crystal & space group & system & lab value & theory & average volume per atom [Å^3/atom] \\
\hline
CrGe2 & P4/mmm & - & - & r2SCAN & 16 \\
Zn2Nb2Se5 & P21/c & - & - & r2SCAN+rVV10 & 22 \\
GaIn3Sb4 & Amm2 & - & - & r2SCAN+D3(BJ)-ATM & 33 \\
ReCs2I4Br2 & C2/m & - & - & r2SCAN+rVV10 & 39 \\
C14H13N3O3 & Cc & - & - & r2SCAN+rVV10 & 9 \\
SnIn8Hg2Se3S13 & R3m & - & - & r2SCAN+rVV10 & 24 \\
La2AgIn3 & P3m1 & at 3 GPa & - & r2SCAN & 27 \\
Remeika phase Sn13Co4Pr3 & - & - & - & r2SCAN & 22 \\
Sr6CoC2N7 & P21212 & - & - & r2SCAN & 17 \\
alpha-ThC2 & C2/c & - & volume 14.69 Å³/atom (diffraction) & BEEF-vdW & 16 \\
InCo2Zn & P4/mmm & - & - & PBEsol & 13 \\
yttrium disilicide & P6/mmm & - & volume 17.71 Å³/atom (diffraction) & MACE-MPA-0 (a learned potential that was trained on PBE), at its own relaxed structure and not DFT's & 19 \\
V7Mo & P4/mmm & - & - & MS0 & 14 \\
Fe2Ni5Pt4 & C2/m & - & - & r2SCAN & 13 \\
AgRu & Pm-3m & - & - & optB88-vdW & 16 \\
ScCdIO6 & P-31c & - & - & r2SCAN & 13 \\